First-principles data

Q: What does PBE force theorem give for CsMnCl$_{4}$ (P4/mbm, #127) (transition: Néel)?
A: The Curie-Weiss temperature Θ$_{CW}$ from force-theorem exchange parameters is 309 K and the magnon bandwidth from the magnetic force theorem is 90 meV.

Q: What does SevenNet-l3i5+D3(BJ) (machine-learned potential) give for a freestanding sheet of ordered In$_{0.5}$Ga$_{0.5}$Se (Pm, #6) (2 ML)?
A: The cleavage energy E$_{cl}$ is 0.30 J/m².

Q: What does DFT-r2SCAN give for Mg$_{2}$Cu$_{2}$ZnGe (C2/m, #12)?
A: The formation energy per atom is -0.15 eV per atom.

Task: estimate the r2SCAN, quasi-harmonic to first order result for Li4AgF5 (C2/m).
Answer: α$_{V}$/3 at 300 K (r2SCAN) 35.1 ×10⁻⁶ K⁻¹, thermodynamic Gruneisen parameter γ$_{th}$ at T = 300 K from the r2SCAN meta-GGA 1.37 and isochoric temperature derivative of pressure at 300 K from r2SCAN 4.81 MPa/K

Task: estimate the DFT-r2SCAN result for Rb2BaNb2O7 (C2/m).
Answer: highest Γ-point phonon frequency without LO–TO splitting 811 1/cm, dominant Raman peak position (120–400 cm⁻¹ window) 187 1/cm, Raman scattering efficiency of the strongest peak in the 120–400 cm⁻¹ range 1345.5 10⁻⁹ per cm and steradian, Raman efficiency summed over all non-longitudinal modes between 120 and 400 cm⁻¹ 2042.7 10⁻⁹ per cm and steradian and area of the dominant Raman band in the 120–400 cm⁻¹ window normalised to the whole-spectrum area 24 %

Q: What does DFT-PBE give for hexagonal NiTe (remark: doubtful: it includes the strain energy of another functional's geometry)?
A: The formation energy per atom is -0.17 eV per atom.
When it is measured, the formation enthalpy is -37.6 kJ/mol (NiAs type, 298 K).

Q: What does G0W0 with the Bethe-Salpeter equation (from r2SCAN) give for BeCO$_{3}$ (Ama2, #40)?
A: The lowest direct excitonic transition energy from G₀W₀ and the Bethe–Salpeter equation is 6.97 eV and the computed E$_{b}$ of the optical-gap exciton is 3.47 eV.

Task: estimate the DFT-r2SCAN result for MgFeNi₂B₂ (P6₂).
Answer: incompressibility 185 GPa

Q: What does rSCAN give for B1 PbSe?
A: The mean atomic volume is 29.4 Å³/atom.
In the lab, it shows a volume of 28.67 Å³/atom (298 K, diffraction).

Q: What does DFT-r2SCAN give for Nb$_{5}$Ge$_{3}$ (P6$_{3}$/mcm, #193)?
A: The computed bandgap energy is 0.00 eV.
When Nb5Ge3 (I4/mcm) is measured, the band gap is 0 eV (a metal, no gap).

Task: estimate the DFT-PBEsol result for ordered Ta$_{0.5}$Nb$_{0.5}$Ge (P$\bar{6}$m2, #187).
Answer: formation energy per atom 0.29 eV per atom

Q: What does DFT-r2SCAN give for CuAu2Zn (Fm-3m)?
A: The formation energy per atom is -0.15 eV per atom.

Q: What does PBE+D3 give for zinc-blende ZnO ((001) biaxial strain, ε = +2.4%) (remark: without LO-TO splitting)?
A: The top zone-centre optical mode is 386 1/cm.
When unstrained ZnO (P63mc) is measured, the highest zone-centre phonon is 551.7 cm⁻¹ (single crystal, 10 K, inelastic neutron scattering).

Task: estimate the DFT-r2SCAN result for KLaS$_{2}$ (R$\bar{3}$m, #166).
Answer: static dielectric constant κ 12.0

Q: What does DFT-PBEsol give for YGaN$_{2}$ (P$\bar{4}$m2, #115) (under 2.5 GPa pressure)?
A: The lowest zone-centre optic mode frequency (negative when imaginary) is 161.6 1/cm.

Q: What does DFT-r2SCAN give for Na$_{2}$PdGe (P6$_{3}$/mmc, #194)?
A: The formation energy per atom is -0.24 eV per atom.

Task: estimate the DFT-r2SCAN result for Ca5MgSn3 (Imm2).
Answer: ρ$_{calc}$ 3.14 g cm⁻³, E$_{compound}$ − E$_{competing}$ phases 63 meV/atom and cohesive energy 3.10 eV per atom

Q: What does PBE+D3(BJ) give for a freestanding sheet of CdF$_{2}$ (bilayer, one layer rotated by 180°, F directly above Cd)?
A: The interlayer binding energy E$_{b}$ of the two sheets is 0.295 J/m².

Task: estimate the DFT-PBEsol result for Na2CuO2 (I4/mmm).
Answer: N(E) within ~0.2 eV of E$_{F}$ 0.507 states/eV per atom, spin polarization near E$_{F}$ -95.68 % and maximum spin magnetic moment on a single atom 0.391 μB

Task: estimate the DFT-r2SCAN result for calcite-type ScBO$_{3}$.
Answer: high-frequency relative permittivity 3.63, lowest Γ-point optical vibrational wavenumber 188 1/cm and highest Γ-point phonon frequency including LO–TO splitting 1383 1/cm

Q: What does DFT-PBE give for Sr$_{2}$ZrO$_{4}$ (Pbam, #55) (+1% (010) biaxial strain, out-of-plane dimension fixed)?
A: The conduction-band effective mass is 0.71 m0.

Q: What does DFT-r2SCAN give for SnGe (Pmma) (remark: doubtful)?
A: The N(E) within ~0.2 eV of E$_{F}$ is 0.060 states/eV per atom.

Task: estimate the r2SCAN+rVV10 result for TiTa$_{2}$MoP$_{4}$ (Pmm2, #25).
Answer: ρ$_{calc}$ 8.63 g cm⁻³, E$_{compound}$ − E$_{competing}$ phases 33 meV/atom, cohesive energy 6.23 eV per atom and DOS(E$_{F}$) 0.12 per eV per atom

Q: What does r2SCAN+U give for LiFe(AsO$_{4}$)(OH) (P$\bar{1}$, #2)?
A: The mean atomic volume is 10.4 Å³/atom.
In the lab, it shows a volume of 10.33 Å³/atom (120 K, diffraction).